LDA gives CrP4 (C2/c) a Cr spin moment of 0.00 μB.
BLYP predicts that NaCrSi2O6 pyroxene has a Cr spin moment of 2.37 μB. In the lab, it shows an ordered moment of 2.3 μB (for Cr).